Simulation summary

Calculations on C₁₂H₁₃CuNO₃ [P1̄, triclinic] with HSE06 yield a maximum absolute site-projected moment within Cu spheres of 0.74 Bohr magnetons.
Calculations on Ag₄InSc₂ [R3̄m, rhombohedral] with r²SCAN yield an absorption cross section per particle volume (C_abs/V) for a small sphere immersed in water, 400 to 700 nm of 20 μm²/μm³ and an absorption cross section per particle volume (C_abs/V) for a small sphere immersed in water, 700 to 1350 nm of 8.1 μm²/μm³.
With DD-r2SCANH with spin-orbit coupling, we obtain for LiNaSc₂Te₄ [P3̄m1, trigonal] a DD-r²SCANH Eg(min. direct) − Eg(fundamental) of 0.70 eV.
With r²SCAN, we obtain for monoclinic Al₃B₄O₁₂Pr an electron density-of-states effective mass of 2.8 m0, a conduction band effective density of states Nc at 300 K of 1.2e+20 per cm³, an energy separation to the next conduction band of 0.43 eV, an effective mass (holes) of 4.0 m0, a m*_DOS,h of 4.3 m0 and a Nv at 300 K of 2.2e+20 per cm³.
Calculations on a (001) slab of GaO₃Y [C2/c, monoclinic] (O termination above O and O, from the bulk band edges) with HSE06 yield a surface electron affinity χ of 1.91 eV.
With rVV10, we obtain for C₆H₄ClNO₂ [P1̄, triclinic] (at a pressure of 3 GPa) a volume per atom of 9.5 Å³/atom. In experiments on C6H4ClNO2 (P-1) at ambient pressure, the volume is 11.01 Å³/atom (90 K, diffraction).
With r²SCAN, we obtain for Ag2Zn6Ga3 [P-1] a R at λ = 450 nm of 78 %, a R at λ = 550 nm of 79 %, a R at λ = 633 nm of 80 % and a R at λ = 650 nm of 81 %.
Calculations on ordered InSb₀.₇₅As₀.₂₅ [P4̄3m, cubic] with r2SCAN+rVV10 yield a mass-specific heat capacity at 300 K of 0.215 J g⁻¹ K⁻¹.
Calculations on NTiZr₂ [Immm, orthorhombic] with phonons alone in r2SCAN, at 300 K yield a r2SCAN electron mean free path at 300 K, including any spin-orbit correction of 5.0 nm and a phonon-limited electrical resistivity at 300 K of 35.18 uOhm cm.
Calculations on the lithium niobate-structured LiNbO₃(112̄0)/CuZn(110) interface with r2SCAN+rVV10 with HSE06 band edges yield an n-type Schottky barrier of 0.66 eV.
Calculations on spinel CdDy₂S₄ with r2SCAN+rVV10 yield a volume per atom of 25.0 Å³/atom.
Calculations on Cd₂CuNiZn₂ [C2/m, monoclinic] with r2SCAN+rVV10 yield a formation enthalpy of -0.10 eV/atom.
Calculations on CaSeO4·2H2O [C2/c] with HSE06 yield a theoretical monolayer band gap of 6.29 eV.
With HSE06, we obtain for Mo₃NbSe₂Te₆ [P3m1, trigonal] a net spin moment of 0.07 Bohr magnetons per atom.
Calculations on La3LuBiSb3 [Amm2] with r²SCAN yield a volume per atom of 33.9 Å³/atom.
Calculations on MnSnTe2 [R-3m] with r2SCAN+rVV10 yield an intraband plasma frequency of 0.75 eV, an rms electron group velocity at EF of 3.62 ×10⁵ m/s, a bulk resistivity × electron mean free path of 341 ×10⁻¹⁶ Ω m², a min. plasma freq. of 0.73 eV, a maximum plasma frequency of 0.79 eV and a ρ × λ (best axis) of 292 ×10⁻¹⁶ Ω m².
With r²SCAN, we obtain for ZrRhSi [Pnma] a formation enthalpy of -1.16 eV/atom.
With r²SCAN, we obtain for AlCaNbO₅ [C2/c, monoclinic] an energy above the ground-state hull of 23 meV per atom, an E_coh per atom of 6.50 eV/atom and a density ρ of 3.96 g/cm³.
Calculations on F₂LuS₂Sc [Imma, orthorhombic] with optB88-vdW (remark: doubtful: it includes the strain energy of another functional's geometry) yield an alloy formation enthalpy from the P4/nmm parent compounds ScSF and LuSF of 11.34 meV per atom.
With r2SCAN+U+rVV10, we obtain for Ag₃Br₇Mn [Cm, monoclinic] a density of states at the Fermi level of 0.54 per eV per atom.
With r²SCAN, we obtain for Cu₅NbPd₆ [Cmmm, orthorhombic] an unscreened plasma energy of the conduction electrons of 4.04 eV, a smallest eigenvalue of the unscreened plasma frequency tensor of 3.15 eV, a plasmonic FOM (−Re ε/Im ε) at 633 nm of 0.12, a solar absorptance of an opaque sample of 36 %, a luminous transmittance of a 10 nm thick film of 13 % and a bandwidth of hyperbolic dispersion of 0.00 eV.
Calculations on AsC₂InNb₄ [P6̄m2, hexagonal] with r²SCAN yield a minimum niobium–carbon bond distance d_min of 2.19 Å, a minimum niobium–arsenic bond distance d_min of 2.65 Å and a minimum niobium–indium bond distance d_min of 3.04 Å.
With r²SCAN, we obtain for Sc2MgGa [P4/mmm] a formation enthalpy of -0.36 eV/atom.
Calculations on Mn₂S₈TiV [P1̄, triclinic] with MACE-MPA-0 (machine-learned potential) (remark: doubtful: it includes the strain energy of another functional's geometry) yield a total energy with respect to the P1̄ configuration with 67% unlike-atom pairs of -0.135 meV per atom.
With r2SCAN + spin-orbit coupling, we obtain for p-type carriers in As₃Ba₂Mg₂ [C2/m, monoclinic] (remark: The undoped crystal's own electrons and holes change the coefficient by 10 μV/K or more up to 10¹⁸ per cm³ at 600 K and up to 10¹⁹ at 900 K, and the second set's often at heavier doping and lower temperature too. Those values hang on the gap, and on giving electrons and holes the same relaxation time. r2SCAN usually makes a gap too narrow) an absolute Seebeck coefficient S(T = 900 K) at doping level N = 1e+19 cm⁻³ of 261 μV/K and an absolute Seebeck coefficient S(T = 900 K) at doping level N = 1e+20 cm⁻³ of 224 μV/K.
Calculations on FeRu [P4/mmm, tetragonal] with r²SCAN yield a minimum iron–ruthenium bond distance d_min of 2.57 Å.
With r2SCAN+rVV10, we obtain for Rb2TcBr2Cl4 [I4/mmm] a magnitude of e²qQ/h at the Tc site of 7.77 MHz, a highest zero-field quadrupole resonance frequency of the Tc nuclei of 1.29 MHz, a principal EFG component Vzz at the Br site of 31.4 ×10²¹ V/m², a bromine electric field gradient (EFG) asymmetry parameter of 0.00, a magnitude of e²qQ/h at the Br site of 234 MHz and a highest zero-field quadrupole resonance frequency of the Br nuclei of 117 MHz.
With PBEsol, we obtain for Au₂BrCs₃ [Immm, orthorhombic] (at a pressure of 3 GPa) a lowest optical-branch frequency at the BZ center (negative for an imaginary mode) of 14.10 cm^-1.
With r2SCAN+U, we obtain for BiCrO₄ [Cmmm, orthorhombic] a me* of 0.56 m0.
With r2SCAN+rVV10, we obtain for Ia-3d Y3Al5O12(110) on Pm-3m BaZrO3(110) a shortest nearest-neighbour distance across the interface of 1.75 Å.
With dielectric-dependent PBE0, we obtain for amorphous Sc0.6Ca0.4O1.3 on 4H-SiC (remark: a learned potential made the glass) a theoretical gate dielectric bandgap of 5.654 eV.
With r2SCAN+rVV10, we obtain for olivine-type I₄Li₂Zn a shear elastic modulus of 10.3 GPa, a modulus of elasticity in tension of 26.1 GPa, a Poisson's ratio of 0.27, a density ρ of 4.49 g/cm³, a bulk modulus of 18.5 GPa and an A^U of 0.28.